r2SCAN meta-GGA gives cubic Hf-Ru-Rh-In compound HfRuRhIn (space group F-43m) an elastic stiffness C11 of 325 GPa, an elastic stiffness C12 of 136 GPa and an elastic stiffness C44 of 110 GPa.
r2SCAN meta-GGA gives tetragonal SrNiRhP2 (strontium nickel rhodium phosphide) (space group I-4m2) an elastic stiffness C11 of 164 GPa, an elastic stiffness C12 of 43.2 GPa, an elastic stiffness C13 of 61.0 GPa, an elastic stiffness C33 of 98.1 GPa, an elastic stiffness C44 of 30.1 GPa and an elastic stiffness C66 of 18.2 GPa.
r2SCAN+rVV10 gives monoclinic RhLa4Te2Se (space group P2/m) an elastic stiffness C44 of 44.8 GPa, an elastic stiffness C55 of 26.4 GPa, an elastic stiffness C66 of 28.9 GPa, an elastic stiffness C15 of 0.6 GPa, an elastic stiffness C25 of 9.7 GPa and an elastic stiffness C35 of 3.3 GPa.
r2SCAN meta-GGA gives cubic Ho-Be compound HoBe13 (space group Fm-3c) an elastic stiffness C11 of 311 GPa, an elastic stiffness C12 of 17.0 GPa and an elastic stiffness C44 of 125 GPa.
r2SCAN meta-GGA gives Y2Ga3Si2 (space group C2/m) an elastic stiffness C44 of 74.0 GPa, an elastic stiffness C55 of 55.0 GPa, an elastic stiffness C66 of 58.0 GPa, an elastic stiffness C15 of 5.3 GPa, an elastic stiffness C25 of -3.2 GPa and an elastic stiffness C35 of 7.9 GPa.
r2SCAN meta-GGA gives rhombohedral Mn-Sn compound Mn3Sn2 (space group R-3m) an elastic stiffness C11 of 113 GPa, an elastic stiffness C12 of 16.9 GPa, an elastic stiffness C13 of 16.8 GPa, an elastic stiffness C33 of 103 GPa, an elastic stiffness C44 of 45.5 GPa and an elastic stiffness C14 of -6.3 GPa.
r2SCAN meta-GGA gives hexagonal CsAl3Se8O21 (space group P-62c) an elastic stiffness C11 of 61.2 GPa, an elastic stiffness C12 of 19.5 GPa, an elastic stiffness C13 of 21.2 GPa, an elastic stiffness C33 of 129 GPa and an elastic stiffness C44 of 25.6 GPa.
r2SCAN meta-GGA gives monoclinic CsLiF2 (cesium lithium fluoride) (space group C2/c) an elastic stiffness C46 of 0.0 GPa.
r2SCAN meta-GGA predicts that La3AlTiS7 (space group P63) has an elastic stiffness C11 of 95.3 GPa, an elastic stiffness C12 of 37.4 GPa, an elastic stiffness C13 of 44.7 GPa, an elastic stiffness C33 of 88.5 GPa and an elastic stiffness C44 of 37.0 GPa.
r2SCAN meta-GGA predicts that hexagonal Mg-Ru-Ir-Sn compound Mg3Ru2IrSn3 (space group P-62m) has an elastic stiffness C11 of 219 GPa, an elastic stiffness C12 of 97.7 GPa, an elastic stiffness C13 of 78.0 GPa, an elastic stiffness C33 of 171 GPa and an elastic stiffness C44 of 45.2 GPa.
r2SCAN+rVV10 gives monoclinic C6H11NO (space group C2/c) an elastic stiffness C44 of 1.9 GPa, an elastic stiffness C55 of 6.2 GPa, an elastic stiffness C66 of 4.5 GPa, an elastic stiffness C15 of -3.1 GPa, an elastic stiffness C25 of 1.6 GPa and an elastic stiffness C35 of 0.0 GPa.
r2SCAN meta-GGA predicts that Sc2CuZn3 (space group Pmm2) has an elastic stiffness C44 of 66.1 GPa, an elastic stiffness C55 of 43.1 GPa and an elastic stiffness C66 of 44.8 GPa.
r2SCAN+rVV10 predicts that triclinic C12H15ClO3 (space group P-1) has an elastic stiffness C45 of 1.5 GPa, an elastic stiffness C46 of 0.2 GPa and an elastic stiffness C56 of 0.8 GPa.
r2SCAN meta-GGA predicts that cubic Sc4Os7Ge6 (scandium osmium germanide) (space group Im-3m) has an elastic stiffness C11 of 345 GPa, an elastic stiffness C12 of 127 GPa and an elastic stiffness C44 of 80.7 GPa.
r2SCAN meta-GGA predicts that HgMoO4 (space group C2/c) has an elastic stiffness C46 of -10.7 GPa.
r2SCAN+rVV10 and r2SCAN gives orthorhombic Ba2BiAlTe5 (barium bismuth aluminum telluride) (space group Cmc21) an elastic stiffness C11 of 68.1 GPa, an elastic stiffness C12 of 20.4 GPa, an elastic stiffness C13 of 28.2 GPa, an elastic stiffness C22 of 41.1 GPa, an elastic stiffness C23 of 27.0 GPa and an elastic stiffness C33 of 41.9 GPa.
r2SCAN+U gives Cr2O(PO4) (space group C2/c) an elastic stiffness C11 of 339 GPa, an elastic stiffness C12 of 132 GPa, an elastic stiffness C13 of 115 GPa, an elastic stiffness C22 of 248 GPa, an elastic stiffness C23 of 105 GPa and an elastic stiffness C33 of 210 GPa.
r2SCAN meta-GGA gives Co2Sn3Se3 (space group R-3) an elastic stiffness C15 of -1.0 GPa.
r2SCAN meta-GGA gives orthorhombic Y-Mn-Ga compound Y3Mn2Ga9 (space group Immm) an elastic stiffness C44 of 72.8 GPa, an elastic stiffness C55 of 66.3 GPa and an elastic stiffness C66 of 78.4 GPa.
r2SCAN meta-GGA predicts that berlinite-type GaPO4 has an elastic stiffness C11 of 66.6 GPa, an elastic stiffness C12 of 21.9 GPa, an elastic stiffness C13 of 25.2 GPa, an elastic stiffness C33 of 106 GPa, an elastic stiffness C44 of 37.5 GPa and an elastic stiffness C14 of 4.1 GPa. In experiments on GaPO4 (P3121), the C11 is 63.84 GPa (single crystal, 298 K, piezoelectric resonance), the C12 is 21.81 GPa (alpha-quartz type, single crystal, 298 K), the C13 is 24.87 GPa (alpha-quartz type, single crystal, 298 K), the C33 is 103.9 GPa (single crystal, Brillouin scattering) and the C44 is 38.01 GPa (single crystal, Brillouin scattering).
r2SCAN meta-GGA predicts that tetragonal La2Au4GaGe3 (lanthanum gold gallium germanide) (space group P-4m2) has an elastic stiffness C11 of 146 GPa, an elastic stiffness C12 of 65.9 GPa, an elastic stiffness C13 of 89.2 GPa, an elastic stiffness C33 of 135 GPa, an elastic stiffness C44 of 43.7 GPa and an elastic stiffness C66 of 33.8 GPa.
r2SCAN meta-GGA predicts that Y2ZrRhPt2Zn3 (space group Amm2) has an elastic stiffness C44 of 34.0 GPa, an elastic stiffness C55 of 34.8 GPa and an elastic stiffness C66 of 58.2 GPa.
r2SCAN meta-GGA gives orthorhombic La-Au-In compound La3Au4In4 (space group Immm) an elastic stiffness C44 of 34.2 GPa, an elastic stiffness C55 of 18.7 GPa and an elastic stiffness C66 of 41.8 GPa.
r2SCAN meta-GGA predicts that cubic RhSbTe (space group P213) has an elastic stiffness C11 of 236 GPa, an elastic stiffness C12 of 52.2 GPa and an elastic stiffness C44 of 62.2 GPa.